Simulation summary

| Formula | Symmetry | Case | Theory | Remark | Calculated bandgap [eV] | measured |
|---|---|---|---|---|---|---|
| Co2 Hf1 In1 | Fm-3m, cubic | - | WC | - | 0.00 | - |
| B6 K1 O12 Ra1 Y1 | R3, rhombohedral | - | DFT-HSE06 | - | 6.87 | - |
| Ca2 N1 Sn1 | P21/m, monoclinic | - | DFT-HSE06 | - | 0.00 | - |
| barium metatantalate (BaTa2O6) | Pbam, orthorhombic | - | DFT-r2SCAN | - | 3.47 | BaTa2O6 (orthorhombic): band gap 4.1 eV |
| C2 Si1 Ti1 | R3m, rhombohedral | -1% strain applied along the [0001] axis | sX-LDA | - | 1.82 | - |
| As1 I4 Sb3 Te4 | Cm, monoclinic | - | DD-PBE0 | - | 1.27 | - |
| Mg2 Zr1 | I4/mmm, tetragonal | - | DFT-r2SCAN | - | 0.00 | - |
| Fe4 S5 Se1 | C2, monoclinic | - | HSE03 | doubtful | 0.32 | - |
| BaLi2Al | Cmcm | - | BEEF-vdW | - | 0.00 | - |
| Ag1 Ga1 S1 Se1 | Cc, monoclinic | - | DFT-HSE06 | - | 1.78 | Ag1 Ga1 S1 Se1 (alloy, I-42d): band gap 2.33 eV (nanostructure, UV-vis absorption edge extrapolation) |
| Co2 Ni1 W1 | P4/mmm, tetragonal | -1.2% strain applied along the [001] axis | DFT-PBEsol | - | 0.00 | - |
| Sr5As2OSe | Cmc21 | - | DFT-HSE06 | - | 1.62 | - |
| Ba1 Cl2 O3 Te1 Zn1 | Pnma, orthorhombic | - | DFT-HSE06 | - | 5.18 | Ba1 Cl2 O3 Te1 Zn1 (orthorhombic): optical gap 4.48 eV |
| Cu2 Fr2 Hf1 Se4 | C222, orthorhombic | - | r2SCAN+rVV10 | - | 2.04 | - |
| SrLaGaO4 | I4mm | - | DFT-r2SCAN | - | 3.75 | - |
| Ga1 Mn2 O9 Sr3 | P-3m1, trigonal | - | r2SCAN+U | - | 0.00 | - |
| wurtzite BP | P63mc | - | DFT-HSE06 | - | 1.68 | BP (sphalerite): band gap 2.1 eV (298 K, approximate) |
| Mg1 O6 V2 Zr1 | R3, rhombohedral | AFM stacking of FM (10-10) layers | DFT-HSE06 | - | 2.85 | - |
| As2 P1 Rb1 Zn4 | P4/mmm, tetragonal | - | DFT-HSE06 | - | 0.59 | - |
| IrIn2 | Fm-3m | - | sX-LDA | - | 0.00 | - |
| TlCl2Br | Cm | at 4.5 GPa | HSE06+D3 | - | 2.89 | - |
| In1 Ir1 Ru1 Sn1 | Imm2, orthorhombic | - | DFT-PBEsol | - | 0.00 | - |
| Cl8 Na1 Pb2 Pu1 | P2/m, monoclinic | - | DFT-HSE06 | - | 3.43 | - |
| Ge2 N8 Si3 Sn1 | Cc, monoclinic | - | GW (G₀W₀@PBEsol) | - | 4.27 | - |
| F5 Li1 Rb1 Sc1 | C2/c, monoclinic | - | DFT-HSE06 | - | 9.10 | - |
| Al3 Ga1 N7 Y3 | Cm, monoclinic | - | DFT-HSE06 | - | 3.27 | - |
| Ba1 N2 Ti1 | P4/nmm, tetragonal | - | DFT-HSE06 | - | 1.74 | - |
| zinc blende beryllium selenide | - | (001)-plane biaxial strain: +1.5% | DFT-HSE06 | - | 3.35 | unstrained BeSe (F-43m): band gap 4.2 eV |
| K1 Na1 O2 Zn1 | C2/m, monoclinic | - | DFT-PBEsol | - | 1.46 | - |
| In11 Mg9 Ni4 | Cmmm, orthorhombic | - | DFT-r2SCAN | - | 0.00 | - |
| B2 La3 N3 Ni2 | I4/mmm, tetragonal | - | DFT-r2SCAN | - | 0.00 | band gap 0 eV (a metal, no gap) |
| Ca1 Hf2 N4 Sr1 | P4mm, tetragonal | (001)-plane biaxial strain: +1.6% | LC-ωPBE | - | 7.60 | - |